Within GW (G₀W₀@PBEsol), ScGaN2 (P-3m1) (on the lattice of ScInN2) is found to have a theoretical band gap of 1.21 eV.
Within DFT-r2SCAN, TlSCN (thallous thiocyanate) (Pbcm) is found to have a density of 5.02 g/cm³, an energy above competing phases of 165 meV/atom and a cohesive energy of 4.37 eV/atom. As measured, it has a density of 4.954 g/cm³ (293 K).
Within BLYP, a neutral missing Sn atom (V_Sn) (next to 3 Ge and 1 Sn) in ordered Sn₀.₃₇₅Ge₀.₆₂₅ (P3m1) (32-atom simulation cell, Sn-rich chemical potentials) (remark: doubtful: it includes the strain energy of another functional's geometry) is found to have a formation energy of -0.55 eV.
2H-stannic sulfide (P3̄m1) (-0.5% (0001) biaxial strain) was studied in PET-MAD-S 1.6+D3(BJ) (machine-learned potential), where its energy relative to the unstrained cell equals 0.599 meV/atom and its mean in-plane stress, positive in tension equals -0.849 GPa.
Within r2SCAN+rVV10, sulvanite Cu₃VS₄ (P4̄3m) is found to have a static dielectric constant of 7.4.
Within PBEsol+D3, Mg2HgSSe2 (I-4m2) is found to have a formation energy of -0.97 eV/atom.
Within optB86b-vdW, Rb₂SnO₃ (rubidium stannate) (Cmc2₁) is found to have a volume of 19.1 Å³/atom.
Within PBE+D3(BJ), a 2D sheet of InGa₂AlS₆ (Cm) (1-layer) is found to have a cleavage energy of 0.51 J/m2.
CsI(IO₃) (P1̄) was studied in r2SCAN+rVV10, where its magnetic moment equals 0.00 μB/atom.
Within DFT-r2SCAN, LuNi₂Si₂ (I4/mmm) is found to have a volume of 14.2 Å³/atom.
ordered Ta₀.₂₅Nb₀.₇₅ (P4/mmm) was studied in DFT-r2SCAN, where its lowest optical phonon at the zone centre (negative if imaginary) equals 99.64 cm⁻¹.
Within r2SCAN+U, tetragonal LiYO₂ is found to have a volume of 12.8 Å³/atom. Experimentally, LiYO2 (P21/c) has a volume of 12.87 Å³/atom (diffraction).
Ba₂ZrTiO₆ (P4mm) (-2% (110) biaxial strain) was studied in DFT-PBEsol, where its lowest optical phonon at the zone centre (negative if imaginary) equals 74.16 cm⁻¹.
Fe2P-type dipalladium silicide was studied in DFT (LDA), where its volume equals 13.6 Å³/atom. As measured, Pd2Si (P-62m) has a volume of 13.94 Å³/atom (diffraction).
Heusler ScNi₂Sn (Fm3̄m) was studied in DFT-PBEsol, where its bulk modulus equals 144 GPa.
Within r2SCAN+rVV10, Cs2SeCl6 (Fm-3m) is found to have a density of 3.48 g/cm³, an energy above competing phases of -120 meV/atom and a cohesive energy of 2.80 eV/atom.
AgCu₂Sn (P6̄m2) was studied in DFT-PBEsol, where its formation energy equals 0.18 eV/atom.
Within DFT-PBEsol, NaN3 (R-3m) is found to have a lattice constant a of 3.643 Å, a lattice constant c of 15.28 Å, a density of 1.843 g/cm³ and a mean distance to the nearest neighbour of 1.513 Å. When it is measured, a = 3.646, c = 15.214 Å (F5_1, trigonal) and the density is 1.85 g/cm³ (298 K).
Sr₂RuH₅ (P4/mmm) was studied in DFT-r2SCAN, where its mass that the first step gives off as H2 equals 1.79 %.
RbSrAs (P4/nmm) was studied in DFT-r2SCAN, where its density equals 3.46 g/cm³ and its cohesive energy equals 2.77 eV/atom.
Within DFT-r2SCAN, RbNbMoO₆ (P2) is found to have a formation energy of -2.47 eV/atom.
Li₅CuN₂ (P6/mmm) was studied in DFT-PBE, where its density equals 2.38 g/cm³, its energy above competing phases equals -10 meV/atom and its cohesive energy equals 3.12 eV/atom.
Mn₃CrPN₅ (P2₁) was studied in DFT-r2SCAN, where its density equals 4.72 g/cm³, its energy above competing phases equals 66 meV/atom and its cohesive energy equals 4.68 eV/atom.
Within DFT-PBE, InAl₂As₂Sb (I4̄m2) is found to have an electron effective mass of 0.05 m_e.